r²SCAN gives MoCaSrRaO$_6$ [F$\bar{4}$3m] an energy above the convex hull of 43 meV/atom, a crystal binding energy relative to isolated atoms of 5.67 eV per atom, a calculated density of 6.17 g cm⁻³ and an energy of formation including the spin-orbit interaction of -2.869 eV per atom.
r²SCAN predicts that AuCu3-type In$_3$Sc has an ω$_p$ of 6.17 eV, a root-mean-square Fermi velocity of 7.92 ×10⁵ m/s and a bulk resistivity × electron mean free path of 11.4 ×10⁻¹⁶ Ω m².
r²SCAN gives ZnSb2O4 [P42/mbc] a V/N of 15.6 Å3/atom. Experimentally, ZnSb2O4 (P42/mbc) has a volume of 15.28 Å³/atom (diffraction).
r²SCAN gives AgLa [Pnma] a wavelength of the dip in reflectivity of 400 nm and a reflectivity at the dip wavelength of 41 %.
r2SCAN+rVV10 gives P63/mmc Ti(0001) on P-3c1 Mg4Ta2O9(0001) a closest atomic contact across the interface of 2.03 Å and an interface dipole Δ of 3.75 eV.
r²SCAN predicts that Br$_\text{i}$ migration in wurtzite gallium mononitride (charge state -1) (remark: this method missed its lab check) has a three-dimensional diffusion barrier of 1.38 eV.
r²SCAN predicts that Pd$_4$CaSr$_2$Ge$_3$ [P$\bar{4}$m2] has a bulk modulus of 77 GPa.
r2SCANh predicts that SrZrN2 [R-3m] has a total magnetic moment per atom of 0.00 μB/atom.
HSE predicts that the (111) surface of lithium sulfocyanate (LiSCN) [Pnma] (terminated by S (out of LiS), with LiN, S, C, C and LiN beneath, from the bulk band edges) has a surface ionization potential of 6.50 eV.
r²SCAN gives La5Mg4Ga4 [I4/m] a maximum ρλ over the transport axes of 35.4 ×10⁻¹⁶ Ω m² and a current spin polarization of 1 %.
HSE gives C$_6$H$_7$IN$_2$S [P$\bar{1}$] a calculated lowest direct bandgap of 2.23 eV, a calculated band gap in the presence of spin-orbit coupling of 2.05 eV and a calculated smallest same-k valence-to-conduction gap with SOC of 2.05 eV.
r2SCAN and r2SCAN+rVV10 gives AgErTe$_2$ [P$\bar{4}$2$_1$m] (remark: signs depend on the cell's orientation) an electronic part of the linear electro-optic coefficient r$_{41}$ of 0.13 pm/V and an electronic part of the linear electro-optic coefficient r$_{63}$ of 0.12 pm/V.
HSE gives a Be-for-Al substitution in aluminum-hafnium-oxygen glass (25 at.% Al, 12.5 at.% Hf and 62.5 at.% O) (mean across sites) (remark: this method missed its lab check; a learned potential made the glass) an E$_t$ − E$_V$, vertical transition 0 → -1 of 2.88 eV and a vertical defect level below E$_c$, charge state 0 to -1 of 2.85 eV.
r²SCAN gives GaAg$_2$BSe$_4$ [I$\bar{4}$] a V/N of 22.0 Å3/atom.
r²SCAN gives IrCo$_3$Sb$_{12}$ [R$\bar{3}$] a hole effective mass in the ab plane of 0.11 m0 and a m*$_h$,∥c of 0.087 m0.
r2SCAN+rVV10 predicts that 1T-SnSeS has a √⟨u_c²⟩ of Sn at 298 K of 0.149 Å, a root-mean-square displacement of tin perpendicular to the c axis at 298 K of 0.085 Å, a √⟨u_c²⟩ of Se at 298 K of 0.130 Å, a root-mean-square displacement of selenium perpendicular to the c axis at 298 K of 0.098 Å, a √⟨u_c²⟩ of S at 298 K of 0.130 Å and a root-mean-square displacement of sulfur perpendicular to the c axis at 298 K of 0.100 Å.
r²SCAN predicts that ZrAl3-type InPd$_3$ [I4/mmm] (calculated at 600 K) has a heat-carrier mean free path (median) of 3.1 nm, a median speed of heat-carrying phonons of 2.1 km s⁻¹ and a median lifetime of heat-carrying phonons of 1.4 ps.
r2SCAN+rVV10 predicts that VSe$_5$ [P$\bar{1}$] has an E$_f$ of -0.31 eV per atom.
r²SCAN predicts that CaYP7O20 [C2/c] has a phonon cut-off frequency ν$_{max}$ of 1384 cm^-1, a mean vibrational frequency of 530 cm^-1, an equivalent Debye temperature for the first phonon frequency moment of 1017 K, a maximum phonon gap of 136 cm^-1, a zero-point energy of 98.6 meV/atom and a specific heat at constant volume at 298 K of 0.680 J g⁻¹ K⁻¹.
r2SCAN with HSE06 band edges gives Zr on Ca's site in perovskite CaZrS3 [Pnma] (remark: further charges may be stable) an unpaired-spin count for q = +2 of 0.00 and an unpaired-spin count for q = +1 of 1.
r²SCAN predicts that TbNiSi2 [Cmcm] has an ε$_1$ at 633 nm of 4.2 and an absorptive part ε$_2$ of the complex permittivity for 633 nm light of 18.
r²SCAN gives BiInV2O8 [P-3m1] a hole effective mass in the ab plane of 7.5 m0 and a m*$_h$,∥c of 0.99 m0.
OFR2 predicts that ZrTiPt2Si2 [R3m] has a harmonic average of the effective mass of holes over crystal directions of 0.606 m0.
r2SCAN+U predicts that CoFeAlO4 [P4122] has a hole effective mass in the ab plane of 1.8 m0 and a m*$_h$,∥c of 6.1 m0.